DFT results

At the r2SCAN+U level, MnAgF4 (space group P21/c) shows an E_hull of 0.0 meV per atom and a density of 5.08 g/cm³.
According to HSE06 hybrid DFT, IrCrO4 (space group Cmmm) (remark: doubtful) has a net spin moment of 0.17 μB per atom.
According to r2SCAN+rVV10, TiY2K2S6 (space group C2/m) has an electron band mass of 2.20 m0.
At the r2SCAN meta-GGA level, Zn4Mg8Ca (space group I4/mmm) shows an interband ε2 at 0.5 eV of 145, an interband ε2 at 0.75 eV of 66, an interband ε2 at 1 eV of 54, an interband ε2 at 1.25 eV of 44, an interband ε2 at 1.5 eV of 34 and an interband ε2 at 2 eV of 19.
At the r2SCAN meta-GGA level, GaScO (space group P4/nmm) shows a net spin moment of 0.00 μB per atom.
According to r2SCAN with HSE06 band edges, the indium vacancy in AlIn2N3 (space group Cmc21) (remark: further charges may be stable) has an E_ZPL (electron capture, initial charge +3) of 1.14 eV, a reorganisation energy λ for electron capture by a centre of charge +3 of 0.83 eV, an average vibrational quantum for electron capture by a centre of charge +3 of 50 meV and a classical barrier for nonradiative electron capture in the +3 charge state of 0.03 eV.
According to r2SCAN with HSE06 band edges, a substitutional sulfur impurity at the nitrogen site in AlN (space group P42/mnm) (in the growth that favours it most) (remark: further charges may be stable) has a defect formation energy with EF halfway between the VBM and CBM of 1.15 eV.
At the r2SCAN meta-GGA level, Re2CuNaO8 (space group C2/m) shows a hole mass along the b-axis of 1.2 m0.
At the r2SCAN meta-GGA level, a (100)-oriented CuNb2Si2 surface (space group P4/mbm) shows a surface energy σ of 1.78 J/m².
At the r2SCAN meta-GGA level, V4Mo3Cr2 (space group C2/m) shows an elastic stiffness C44 of 126 GPa, an elastic stiffness C55 of 48.7 GPa, an elastic stiffness C66 of 53.7 GPa, an elastic stiffness C15 of -10.2 GPa, an elastic stiffness C25 of 11.8 GPa and an elastic stiffness C35 of -13.9 GPa.
At the r2SCAN+rVV10 level, CH6Cl6N3Sb (space group P21/c) shows a Vzz(C) of 2.64 ×10²¹ V/m² and a (Vxx − Vyy)/Vzz at the C site of 0.04.
According to r2SCAN+SOC, LaAcRb2Se4 (space group P2/m) has a volume of 35.5 Å³ per atom.
At the HSE06 with spin–orbit coupling level, valence-band holes in SnTl2O3 (space group Pnma) shows a thermopower at 900 K for a doping level of 1e+18 cm⁻³ of 662 uV/K, a thermopower at 900 K for a doping level of 1e+19 cm⁻³ of 464 uV/K, a thermopower at 900 K for a doping level of 1e+20 cm⁻³ of 265 uV/K and a thermopower at 900 K for a doping level of 1e+21 cm⁻³ of 72 uV/K.
At the r2SCAN meta-GGA level, crystalline PdRe on amorphous ZrO2 with 2 O/nm² between them (remark: a learned potential made the glass; this method failed its lab check) shows an effective work function of 4.618 eV.
According to r2SCAN meta-GGA, IrTaGe (space group F-43m) has a calculated smallest valence-to-conduction band separation at the same k-point of 1.99 eV and a calculated Eg (with SOC) of 1.13 eV. Experiment gives it a band gap of 1.64 eV (cubic half-Heusler (LiAlSi-type), ceramic, 300 K, UV-vis diffuse reflectance).
According to r2SCAN meta-GGA, Ti3Se (space group Pm-3n) has a volume of 15.7 Å³ per atom.